MnVF₅ [Immm] was studied in HSE06, where its calculated VBM–CBM gap equals 3.61 eV.
C₁₈H₁₅F₄IrNO [P1̄] was studied in r2SCAN+rVV10, where its calculated VBM–CBM gap equals 2.13 eV.
Within HSE06, Sc₃Pd₂(100) surface [P4/mbm] (10.9 Å thick film) is found to have a calculated VBM–CBM gap of 0.00 eV.
Ba4Y2Cu5PdO14 [Fmmm] was studied in HSE06, where its calculated VBM–CBM gap equals 0.00 eV.
Within HSE06, BiRhTe [P2₁3] is found to have a calculated VBM–CBM gap of 0.39 eV.
Mg5Ag2Ga2 [C2/m] was studied in r²SCAN, where its calculated VBM–CBM gap equals 0.00 eV.
Within r²SCAN, Sr3CaAu6Sn4 [R-3m] is found to have a calculated VBM–CBM gap of 0.00 eV.
FrAs₄O₆Br [P6/mmm] was studied in r2SCAN+rVV10, where its calculated VBM–CBM gap equals 3.53 eV.
ZrV₂O₇ (zirconium pyrovanadate) [Pa3̄] was studied in HSE06, where its calculated VBM–CBM gap equals 4.14 eV. In the lab, ZrV2O7 (Pa-3) shows an optical gap of 2.05 eV (ceramic, 298 K, UV-vis absorption).
(BBrCl2)(BBr3) [Pm] was studied in r2SCAN+rVV10, where its calculated VBM–CBM gap equals 4.04 eV.
Tl₄CeTe₄ [C2/m] was studied in r2SCAN+rVV10, where its calculated VBM–CBM gap equals 0.42 eV.
Within r²SCAN, FeNi7 [Fm-3m] is found to have a calculated VBM–CBM gap of 0.00 eV.
InI (indium monoiodide) [Cmcm] (at the r2SCAN+rVV10 geometry) was studied in PBE0, where its calculated VBM–CBM gap equals 1.98 eV.
Within r2SCAN+DMFT at 600 K, paramagnetic, La₄FeSb₂S₁₀ [Pbcm] (using the r²SCAN-relaxed structure) is found to have a calculated VBM–CBM gap of 1.40 eV. When La4FeSb2S10 (phase not stated) is measured, the optical gap is 1.0 eV.
Y3Ga5O12 [Ia-3d] was studied in HSE06, where its calculated VBM–CBM gap equals 5.36 eV. Measurements on it find an optical gap of 5.93 eV (8 K, host exciton peak).
Within HSE06, CsRbHfF6 [P-31c] is found to have a calculated VBM–CBM gap of 8.75 eV.
SrPt3O4 [Pm-3n] was studied in HSE06, where its calculated VBM–CBM gap equals 0.00 eV.
Within HSE06, RaHBr [P4/nmm] is found to have a calculated VBM–CBM gap of 4.35 eV.
Within HSE06, Rb₂NaLiS₂ [P4̄m2] (constrained to the K₂NaLiS₂ lattice) is found to have a calculated VBM–CBM gap of 4.12 eV.
Within PBEsol, Y₂W [I4/mmm] (at a pressure of 4 GPa) (remark: doubtful: it relaxed to a cell whose proportions differ from the given one's by over 8%) is found to have a calculated VBM–CBM gap of 0.00 eV.
V₂OH₂F₂ [C2/c] (shear strain of +2.4% between the [010] and [001] directions) was studied in PBEsol+DMFT, where its calculated VBM–CBM gap equals 0.00 eV.
AgNbSe₃ [Cmcm] was studied in LDA, where its calculated VBM–CBM gap equals 0.00 eV.
Within r²SCAN, LiCe2AgO2Te2 [P-4m2] is found to have a calculated VBM–CBM gap of 0.65 eV.
Within DD-r2SCANH, Mg2AsN3 [Cmc21] (+3.38% shear strain between [100] and [001]) is found to have a calculated VBM–CBM gap of 4.92 eV.
PtAu₂Zn [I4̄m2] was studied in HSE06, where its calculated VBM–CBM gap equals 0.00 eV.
Within r²SCAN, Ca5Pd2Au2 [Cmce] is found to have a calculated VBM–CBM gap of 0.00 eV.
Within HSE06, K₄AgF₅ [I4/m] is found to have a calculated VBM–CBM gap of 4.79 eV.
Within r²SCAN, Ni₁₂GeSb₃ [P4/mmm] is found to have a calculated VBM–CBM gap of 0.00 eV.
Within HSE06, Ba₃Bi₂O [Pbam] is found to have a calculated VBM–CBM gap of 0.62 eV.
Rb₂InBiI₆ [R3̄] was studied in HSE06, where its calculated VBM–CBM gap equals 1.46 eV.
Al3In5 [Amm2] was studied in mBEEF, where its calculated VBM–CBM gap equals 0.00 eV.
Within rev-vdW-DF2, GaB₃N₄ [Imm2] (at a pressure of 2 GPa) is found to have a calculated VBM–CBM gap of 1.20 eV.